Calculated properties

## AlGa2Ni3 (space group P4/mmm)
MACE-MPA-0 (machine-learned potential) results
volume: 12.3 Å³ per atom

## NdIrP (space group I41md)
r²SCAN results
volume: 19.7 Å³ per atom

## Au7PtTi (space group Imm2)
SevenNet-0 (machine-learned potential) results
remark: doubtful: it relaxed to a cell whose proportions differ from the given one's by over 8%
volume: 17.5 Å³ per atom

## NiZnSi2O6 (space group C2/c)
r2SCAN+U results
volume: 10.2 Å³ per atom

## C9H5CrFO3 (space group P21/c)
r2SCAN+rVV10 results
volume: 10.9 Å³ per atom

## Ir5Ag (space group P4/mmm)
GGA-PBEsol results
volume: 14.5 Å³ per atom

## AlAgSe2O8 (space group C2/m), under 4 GPa
GGA-PBEsol results
volume: 12.0 Å³ per atom

## NiTe (nickel monotelluride) (space group R3m)
GGA-PBEsol results
volume: 18.5 Å³ per atom
observed: NiTe (P63/mmc): volume = 18.15 Å³/atom (diffraction)

## InSb (indium monoantimonide)
PET-OMat-S (machine-learned potential) results
volume: 36.5 Å³ per atom
observed: volume = 33.85 Å³/atom (diffraction)

## CdHgOTe (space group I212121), 1 + 1 superlattice
GGA-PBEsol results
volume: 23.9 Å³ per atom

## Al3Ga4PAs6 (space group R3m)
SevenNet-0 (machine-learned potential) results
volume: 23.2 Å³ per atom

## Ga2V3NbC2 (space group P3m1)
r²SCAN results
volume: 12.5 Å³ per atom

## VO(AsO4) (space group Cc)
r²SCAN results
volume: 12.5 Å³ per atom
observed: VO(AsO4) (P21/c): volume = 11.92 Å³/atom (298 K, diffraction)

## SO2 (space group Aea2), at 0.5 GPa
rev-vdW-DF2 results
volume: 16.6 Å³ per atom
observed: SO2 (Aea2) at ambient pressure: volume = 18.45 Å³/atom (143 K, diffraction)

## Al2SrSe4 (space group Cccm)
r2SCAN+rVV10 results
volume: 26.5 Å³ per atom

## Si2C3 (space group R3m), under 6 GPa
rev-vdW-DF2 results
volume: 9.5 Å³ per atom

## γ-glycine (C2H5NO2) (space group P3_1), under 1 GPa
MACE-MPA-0+D3(BJ) (machine-learned potential) results
volume: 7.9 Å³ per atom
observed: C2H5NO2 (P32) at ambient pressure: volume = 7.79 Å³/atom (173 K, diffraction)

## LuBi2O4F (space group C2/m)
r²SCAN results
volume: 14.4 Å³ per atom

## In3Ga2AsSb4 (space group R3m)
WC results
volume: 31.4 Å³ per atom

## K8As2Te (space group R-3m)
r2SCAN+rVV10 results
volume: 38.7 Å³ per atom

## Mg6IrRh2Cu3 (space group C2/m), at 6 GPa
GGA-PBEsol results
volume: 14.0 Å³ per atom

## SnPd3Mg3 (space group Cmmm)
r²SCAN results
volume: 18.1 Å³ per atom

## TiTa4 (space group R-3m), -2.4% biaxial strain in the (0001) plane
GGA-PBEsol results
volume: 17.0 Å³ per atom

## Li2Zn2AsP (space group Cm), -1.2% uniaxial strain along [100]
GGA-PBEsol results
volume: 15.3 Å³ per atom

## Pt2NiMnZr2Sb3 (space group Imm2)
r²SCAN results
volume: 20.5 Å³ per atom

## Mg3Ca (space group Fm-3m)
r²SCAN results
volume: 26.0 Å³ per atom

## AlTi5 (space group Cmmm), ε_biax = -0.8% in the (001) plane
EAM (force field) results
volume: 17.2 Å³ per atom

## CSe2 (carbon diselenide) (space group Pa-3), under 0.5 GPa
r2SCAN+D3(BJ) results
volume: 28.3 Å³ per atom

## TaLuS4 (space group P2/c)
MACE-MPA-0 (machine-learned potential) results
volume: 21.3 Å³ per atom

## Cs2CoCl4F2 (space group I4/mmm)
r²SCAN results
remark: doubtful: the run may have ended in a false, metastable or unconverged electronic or spin state
volume: 27.1 Å³ per atom

## GaMnCsF6 (space group Imma)
r2SCAN+U results
volume: 16.1 Å³ per atom

## HgMgSb2 (space group P2_1/c)
r²SCAN results
volume: 29.0 Å³ per atom